Simulation summary

CrB-type nickel monoboride, (100) in-plane biaxial strain of -2.4% by GGA-PBE -> DOS near EF (about ±0.2 eV) 0.321 states/eV per atom, Fermi velocity averaged over the Fermi surface 4.164 10⁵ m/s, Drude plasma energy ħω_p averaged over directions 4.689 eV, direction-averaged ρλ 11.35 10⁻¹⁶ Ω m², strain energy 12.60 meV per atom, average in-plane normal stress (+ tensile, − compressive) -10.79 GPa
Cs3PaO4 (Amm2) by r²SCAN -> theoretical band-gap energy 1.54 eV
CoVO4 (C2, no. 5) by r2SCAN+U -> mass density 3.01 g/cm³, formation energy with respect to competing phases 105 meV per atom
hexagonal nickel(II) telluride, double counting: fixed, kelvin: 600 by PBEsol+DMFT at 600 K with a fixed double counting -> relative DMFT spectral weight of the magnetic ions at the poorer gap edge (taken as 0 for no gap or a gap set by a wide band) 0.0 %
ordered K1.5Na0.5O (P4/nmm, no. 129) by HSE -> theoretical band-gap energy 3.16 eV
Rb2HgNiF6 (Fm-3m), transition: Néel by r2SCAN+U fit to orders, Monte Carlo -> antiferromagnetic ordering temperature T_N by total-energy mapping 11 K
KLiSiF6 (P-31c) by r²SCAN -> high-frequency dielectric constant ε∞ 1.80
CsRbCr2F6 (P4/m, no. 83) by r²SCAN -> theoretical band-gap energy 1.81 eV
RbCuZrS3 (Cmcm, no. 63) by r²SCAN -> ε_elec from r2SCAN 7.06
mercurous bromide (I4/mmm, no. 139) by r2SCAN+D4 -> conduction-band effective mass 0.37 m0
PbTi2SnO6 (P4/mmm), at 1.5 GPa by GGA-PBEsol -> harmonic mean of the directional hole effective masses 0.384 m0
CsCl-type PdBe by r2SCAN+rVV10, for the best-conducting or the mean polarisation (remark: above a zero of ε1 at 4.88 eV that is too damped to count) -> lowest plasmon resonance energy (max-conductivity or avg. polarization) 15.75 eV
A-type lanthana by PW91 -> cell volume per atom 16.7 Å³/atom [experimental value: La2O3 (Ia-3): volume = 18.62 Å³/atom (diffraction)]
NaBi(CO3)2 (R-3) by HSE06, on the structure from r2SCAN -> optical dielectric constant ε∞ calculated with HSE06 3.20
ZrSiC2 (P3m1, no. 156) by GGA-PBEsol (remark: doubtful) -> static εr 23.4
La2HgO2Se2 (P42/nmc, no. 137) by r²SCAN -> mass density 7.11 g/cm³, formation energy with respect to competing phases -12 meV per atom, cohesive energy (E_coh) 5.24 eV per atom
SrZn2N2 (P-3m1, no. 164) by HSE06 with spin-orbit coupling -> minimum direct gap minus fundamental gap from HSE06 with spin-orbit coupling 0.00 eV, spin–orbit lowering of the HSE06 gap Eg 0.00 eV
LaPt2Al (Cmcm, no. 63) by GGA-PBEsol -> cell volume per atom 20.1 Å³/atom
La4Pt2Au (I-42d) by GGA-PBEsol -> cell volume per atom 26.8 Å³/atom
Al3PN2 (P3m1) by GGA-PBEsol (remark: without LO-TO splitting) -> maximum zone-center phonon frequency (no LO-TO splitting) 693 cm^-1
In5PAs4 (R3m), (11-20) surface, 4.3 Å film by WC -> theoretical band-gap energy 1.71 eV
SrNi2Zn2 (I4/mmm) by r²SCAN -> E_form -0.13 eV per atom
SnPSe3 (P21/c, no. 14) by GGA-PBE -> net spin moment 0.00 μ_B/atom
InGaAlAs3 (Imm2, no. 44), (010)-oriented surface, slab thickness = 4.1 Å by HSE06@PBE -> surface IP 5.59 eV